When Tl$_{2}$WF$_{6}$ [I4/mmm] is calculated with r2SCAN+rVV10, the average volume per atom is 17.2 A^3/atom.
We ran PET-OMAD-S (machine-learned potential) on HfWNbC$_{3}$ [P3m1] and found that its average volume per atom is 11.1 A^3/atom.
We ran r²SCAN on CaAuZn [Pnma] and found that its average volume per atom is 21.1 A^3/atom.
When Ca$_{2}$Cd$_{2}$ZnO$_{5}$ [R-3m] is calculated with r²SCAN, the average volume per atom is 12.6 A^3/atom.
We ran r²SCAN on IrIn2 [Fddd] and found that its average volume per atom is 20.0 A^3/atom.
When YMgCdIn [F-43m] is calculated with GGA-PBEsol, the average volume per atom is 23.0 A^3/atom.
We ran r2SCAN+rVV10 on HgIBr [Cmc2$_{1}$] and found that its average volume per atom is 35.7 A^3/atom.
As measured, CaTiO3 (Pnma) has a volume of 11.18 Å³/atom (diffraction). When CaTiO$_{3}$ [R3c] is calculated with GGA-PBEsol, the average volume per atom is 11.2 A^3/atom.
When PtCuAl [Imm2] is calculated with GGA-PBEsol, the average volume per atom is 13.4 A^3/atom.
When Pb$_{2}$MgF$_{6}$ [Aea2] is calculated with GGA-PBE, the average volume per atom is 14.9 A^3/atom.
When Li2IrSi3 [P63/mmc] is calculated with r²SCAN, the average volume per atom is 14.1 A^3/atom.
When Co2AlGeSi [P3m1] is calculated with r²SCAN, the average volume per atom is 12.6 A^3/atom.
Experiment gives unstrained ZnO (P63mc) a volume of 11.80 Å³/atom (diffraction). When B4 ZnO (-1.5% biaxial strain in the (0001) plane) is calculated with GGA-PBEsol, the average volume per atom is 11.6 A^3/atom.
When RuOsAl2 [P4/mmm] is calculated with DFT-LDA, the average volume per atom is 13.0 A^3/atom.
When HfTa$_{3}$C$_{4}$ [Pm-3m] is calculated with PET-OMAD-S (machine-learned potential), the average volume per atom is 11.2 A^3/atom.
We ran r²SCAN on YNiAl [P-62m] and found that its average volume per atom is 18.1 A^3/atom.